Rb3PbMn2Br9 [P-3m1]
functional: HSE06
max abs(m) in Mn atomic spheres: 4.51 Bohr magnetons

L12 LuPt3
functional: r²SCAN
compression modulus: 202 GPa

Fe2RhIr9 [P4/mmm]
functional: r²SCAN
Fe–Ir nearest-neighbor distance: 2.68 Å
shortest Ir–Ir distance: 2.69 Å
Rh–Ir nearest-neighbor distance: 2.70 Å

V2MnNiIr2Al2 [P-4m2]
functional: r²SCAN
electric field gradient V_zz at Al: -0.70 ×10²¹ V/m²
electric field gradient asymmetry η at the aluminum nucleus: 0.00
magnitude of the Al quadrupole coupling constant: 2.49 MHz
frequency of the uppermost Al NQR line: 0.747 MHz

Zr2ON2 [Cc]
functional: r2SCAN shifted to the HSE06 gap
refractive index at 589 nm for light polarized at 61° to a: 2.63
refractive index n_b at 589 nm: 2.83
refractive index (589 nm, 28° from c): 2.85

ordered W3Ge0.5Si0.5 (001) [P4mm]
functional: r²SCAN
E_ad (intact H2O, r2SCAN): -0.24 eV

BaFeS2O8 [P-3], point defect Fe(i)^{×}, supercell size: 36 atoms
functional: PBEsol
total spin moment per cell: 16 Bohr magnetons
maximum atom-resolved spin moment: 3.463 Bohr magnetons

RbCsTe [P4/nmm]
functional: r²SCAN
E_f: -1.15 eV atom⁻¹

Pnma Ru4Si3(010)/Fm-3m Cu(111), fit 2
functional: r2SCAN+rVV10
W_sep: 3.49 J m⁻²
minimum interfacial distance: 2.42 Å
work function difference (Ru4Si3 minus Cu): -0.141 eV

Rb3Pu3SnSe8 [R-3m]
functional: r2SCAN+rVV10
net magnetic moment μ: 0.97 μB per atom

(NH4)2B12H12 [Fm-3]
functional: r2SCAN+rVV10 shifted to the HSE06 gap
direct absorption onset at α = 10 μm⁻¹: 7.77 eV
optical absorption coefficient for vertical transitions at a wavelength of 589 nm: 0.00 per μm
η_max of an ideal 0.5 μm thick solar cell (direct transitions only): 0.0 %

olivine Co2SiO4
functional: r2SCAN+U
E_f: -2.07 eV atom⁻¹
experimental value: formation enthalpy -1406.7 kJ/mol (olivine, 298.15 K)

ZrPd6Zn [P4/mmm]
functional: r²SCAN
real permittivity ε′ at 633 nm: 8.8
imaginary part of the relative permittivity at 633 nm: 34

SnIrF6 [R-3]
functional: r²SCAN
lowest optical-branch frequency at the BZ center (negative for an imaginary mode): 103.9 cm^-1

YNiBi [P63mc]
functional: r²SCAN
cell volume per atom: 21.8 Å^3/atom

CaF2 [Fm-3m], Na on Ca's site next to a vacancy of F
functional: HSE06
binding energy E_b (energy cost of separating the pair) for Fermi level at the host's own trapped hole's level: -0.06 eV
binding energy E_b (energy cost of separating the pair) for E_F = E_v + E_g/2: 0.70 eV
binding energy E_b (energy cost of separating the pair) for n-type limit, E_F = E_c: -0.66 eV
binding energy E_b (energy cost of separating the pair) for neutral pair from neutral constituents: 7.16 eV

CaFe3Si4O12 [C2]
functional: r2SCAN+U
net magnetic moment μ: 0.00 μB per atom

Rb(H2SeO3)(HSeO3) [P212121]
functional: RPBE
E_f: -0.94 eV atom⁻¹

PdCuAuGa [Pmmm]
functional: r²SCAN
Drude plasma energy ħΩ_p: 6.84 eV
r.m.s. Fermi speed: 7.88 ×10⁵ m/s
ρλ: 8.87 ×10⁻¹⁶ Ω m²
lowest plasma frequency ω_p: 6.43 eV
largest principal plasma frequency: 7.47 eV
ρλ product along the best axis: 8.25 ×10⁻¹⁶ Ω m²

Nb3Tc2 [I4/mmm]
functional: r2SCAN+rVV10
density ρ: 9.66 g/cc
energy relative to competing phases: 0 meV/atom
E_coh per atom: 7.08 eV atom⁻¹
density of states at the Fermi level: 0.41 per eV per atom

K2NaTiF6 [Immm]
functional: r2SCAN+U shifted to the HSE06 gap
RI at 589 nm (along a): 1.45
refractive index n_b at 589 nm: 1.45
refractive index for 589 nm light polarised parallel to the c-axis: 1.44
experimental value: K2NaTiF6 (Fm-3m): refractive index 1.408 (powder, at 589 nm, optical microscopy)

CrAu8 [I4/mmm]
functional: r²SCAN
average Cr Bader charge: 1.03 e
average Au Bader charge: -0.13 e

Ag3PS4 [Pmn21], point defect Ni(Ag), Wyck. 4b, frac. coords. 0.22 0.3 0.45
functional: r2SCAN with HSE06 band edges
no-phonon line energy for electron trapping by the defect in charge state +1: 1.57 eV
d_FC (electron capture, initial charge state +1): 0.18 eV
average phonon energy for electron capture in charge state +1: 37 meV
Huang–Rhys factor (lower bound) for electron capture in the +1 charge state: 4.9
classical electron capture barrier for charge state +1: 2.65 eV
peak photon energy emitted if electron capture by the +1 charge state is radiative: 1.39 eV

Si29.4Li7.8O62.8 glass
functional: r2SCAN+rVV10
remark: a learned potential made the glass
density ρ: 2.285 g/cc
Young's modulus of elasticity: 63.283 GPa
mean cation coordination number: 3.917
average bond length: 1.689 Å
formation energy: -2.901 eV atom⁻¹

Mg3As2 [Ia-3], interstitial Li
functional: r2SCAN with HSE06 band edges
(1+/0) level relative to the valence band maximum: 2.02 eV
donor ionization energy (1+/0): 0.03 eV

double perovskite La2CuIrO6 [P-1]
functional: r2SCAN+U
cell volume per atom: 12.7 Å^3/atom

Sc5Ru4Cd [P4/mmm]
functional: r²SCAN
real permittivity ε′ at 633 nm: 4.7
imaginary part of the relative permittivity at 633 nm: 12

Mn2Pd3O8 [C2/m]
functional: r2SCAN+U
1D u_rms(Mn) at 298 K: 0.085 Å
1D u_rms(Pd) at 298 K: 0.066 Å
1D u_rms(O) at 298 K: 0.084 Å

BeZn6S7 [R3m]
functional: TPSS
calculated minimum vertical band gap: 2.550 eV

B-type Sc2O3 [C2/m], uniaxial strain ∥ [001]: -1.5%
functional: r²SCAN
cell length a: 13.33 Å
length of lattice vector b: 3.197 Å
cell parameter along the c axis: 7.876 Å
density ρ: 4.162 g/cc
average distance from each atom to its closest neighbor: 2.069 Å
minimum first-shell coordination distance d_min of O: 2.025 Å
experimental value: unstrained Sc2O3 (monoclinic, C2/m): density 4.163 g/cm³

cotunnite HfO2 [Pnma], Hf vacancy
functional: r2SCAN with HSE06 band edges
(3-/4-) level relative to the valence band maximum: 2.08 eV
(3-/4-) level's depth below the conduction band minimum: 2.89 eV

Sc4GaBiO [Cmcm]
functional: r²SCAN
calculated bandgap: 0.00 eV